Calculated properties

formula & space group & system & measured & theory & remark & result \\
\hline
PbCu₂MnCl₆ & R-3, rhombohedral & - & - & r2SCAN+U & - & conduction-band density-of-states effective mass 0.81 m_e; N_C (300 K) 1.8e+19 cm⁻³; ΔE to next CB (same spin) 0.23 eV; effective mass (holes) 9.5 m_e; DOS effective mass m*_DOS (holes) 10 m_e; effective density of states for holes at room temperature 8e+20 cm⁻³ \\
CrTeSe4 & C2/m & - & - & r2SCAN+rVV10 & - & net magnetic moment μ 0.0 μ_B/atom \\
C₈H₁₀CuNS & R3, rhombohedral & - & - & r2SCAN+rVV10 & - & N-site V_zz -9.18 ×10²¹ V/m²; quadrupole asymmetry parameter for nitrogen 0.03; N quadrupolar coupling constant C_Q (absolute value) 4.54 MHz; highest ν_NQR(N) 3.44 MHz; Cu-site V_zz 9.79 ×10²¹ V/m²; quadrupole asymmetry parameter for copper 0.39 \\
ScCuAuIn & F-43m, cubic & - & - & r2SCAN & - & shear modulus μ 33.3 GPa; elastic modulus (E) 91.1 GPa; Poisson's coefficient ν 0.37; density ρ 9.85 g/cm³; hydrostatic bulk modulus 114 GPa; universal anisotropic index 4.3 \\
AgPtAsS₂ & Cmc2₁, orthorhombic & - & - & r2SCAN & - & compression modulus 102 GPa \\
amorphous Si₀.₆₂B₀.₂₇Ba₀.₁₁OxNy (N/(N+O) = 0.19) & - & - & - & r2SCAN+rVV10 & a learned potential made the glass & longitudinal sound speed c_L 5.48 km s⁻¹; transverse sound speed c_T 3.10 km s⁻¹ \\
BaCu₆O₄ & Pban, orthorhombic & temperature: 300 & - & Boltzmann equation in PET-MAD, on a structure that the potential relaxed and DFT didn't & - & average κ_L at room temperature (MLIP, BTE) 1.12 W/m-K; maximum directional lattice thermal conductivity κ_lat at room temperature (BTE with MLIP force constants) 1.44 W/m-K; min. principal κ_L (300 K, BTE, MLIP) 0.69 W/m-K; ratio of maximum to minimum directional lattice thermal conductivity at room temperature from the Boltzmann transport equation with a machine learning interatomic potential 2.08; average isotopically pure lattice thermal conductivity at room temperature (BTE, machine-learning potential) 1.12 W/m-K; mean relative phonon linewidth at room temperature (BTE, machine-learning potential) 3.83 % \\
RbYSnS₃ & Pnma, orthorhombic & - & - & r2SCAN+rVV10 & - & ⟨V_Bader⟩(Rb) 29.2 Å³; ⟨V_Bader⟩(Y) 14.5 Å³; ⟨V_Bader⟩(Sn) 24.3 Å³; ⟨V_Bader⟩(S) 35.3 Å³ \\
Ga₉SnBi₂ & P4/mmm, tetragonal & - & - & PBEsol & - & density ρ 7.544 g/cm³; average nearest-neighbor distance 2.985 Å; unit-cell edge length a 4.264 Å; lattice parameter c 14.10 Å; average nearest-neighbor distance at the 12-coordinate Ga site 3.127 Å \\
V5Mo2Rh & I4/mmm & - & - & r2SCAN & - & imaginary part of the interband dielectric function at 0.5 eV 109; imaginary part of the interband dielectric function at 0.75 eV 81; imaginary part of the interband dielectric function at 1 eV 58; imaginary part of the interband dielectric function at 1.25 eV 50; imaginary part of the interband dielectric function at 1.5 eV 41; imaginary part of the interband dielectric function at 2 eV 29 \\
Pt2AuGa2 & P4/mbm & - & - & r2SCAN & - & reflectivity at 450 nm 56 %; reflectivity at 550 nm 54 %; reflectivity at 633 nm 57 %; reflectivity at 650 nm 57 % \\
SbTeSe4 & P2/m & - & - & r2SCAN+rVV10 & - & reflectivity at 450 nm 51 %; reflectivity at 550 nm 51 %; reflectivity at 633 nm 47 %; reflectivity at 650 nm 46 % \\
RbTi₂Br₉ & P2/c, monoclinic & Rb vacancy defect (Vac_Rb) & - & r2SCAN+rVV10 with HSE06 band edges & further charges may be stable & PL FWHM (300 K, electron capture, initial charge 0) 0.51 eV \\
rock-salt BaTe & - & K at the Ba position (K_Ba) & - & r2SCAN+rVV10 with HSE06 band edges & further charges may be stable & no-phonon line energy for electron trapping by the defect in charge state 0 2.11 eV \\
LaRhCu & Imma, orthorhombic & - & - & r2SCAN & - & shear modulus μ 25.5 GPa; elastic modulus (E) 71.0 GPa; Poisson's coefficient ν 0.39; density ρ 9.23 g/cm³; hydrostatic bulk modulus 108 GPa; universal anisotropic index 3.1 \\
Be & P6₃/mmc, hexagonal & - & - & r2SCAN & - & bare Drude plasma energy 5.94 eV; smallest principal value of unscreened ħω_p 4.95 eV; solar-weighted absorptance of an optically thick sample 44 %; luminous transmittance of a 10 nm thick film 25 %; hyperbolic bandwidth 0.00 eV; mean ε2 over 800–2500 nm (interband only, no Drude term) 17 \\
BaAu₂ & P6/mmm, hexagonal & fixed BaCu₂ cell & - & r2SCAN & - & electronic density of states near the Fermi level (within about 0.2 eV) 0.415 states/eV per atom; average v_F 6.160 10⁵ m/s \\
K2MgI4 & P21/m & - & - & r2SCAN+rVV10 & - & hull distance 22 meV per atom; cohesion energy 2.82 eV per atom; density ρ 3.49 g/cm³; E_form (SOC) -1.453 eV per atom \\
Ga₂Mo₃O₁₂ & Pbcn, orthorhombic & - & - & r2SCAN shifted to the HSE06 gap & - & index of refraction along a at a wavelength of 589 nm 1.93; refractive index along the b axis at 589 nm 1.94; refractive index along the c axis at 589 nm 1.94 \\
scheelite ZrGeO₄ & - & - & volume = 10.41 Å³/atom (diffraction) & rigid-ion Morse (force field) & - & mean atomic volume 11 Å^3/atom \\
CsAgB₂Br₈ & P-3, trigonal & - & - & r2SCAN+rVV10 & - & mean Bader charge on cesium atoms 0.85 e; mean Bader charge on silver atoms 0.55 e; mean Bader charge on boron atoms 1.49 e; mean Bader charge on bromine atoms -0.55 e \\
C20H28Cl2CoN8O12 & P-1 & - & - & r2SCAN+rVV10 & - & μ_Co 2.57 Bohr magnetons \\
B₁₃Fe₇₆Si₁₁ glass & - & - & - & r2SCAN & a learned potential made the glass & density ρ 7.071 g/cm³; ⟨CN⟩ 12.19; mean bond length 2.507 Å; ΔE_f -0.020 eV per atom \\
Bi-IV & - & - & - & r2SCAN+rVV10 & - & 6s-projected electron count per Bi site in the occupied bands 1.9; centroid of the occupied Bi 6s PDOS (E_F = 0) -10.88 eV; 6p-projected electron count per Bi site in the occupied bands 3.0; centroid of the occupied Bi 6p PDOS (E_F = 0) -2.77 eV \\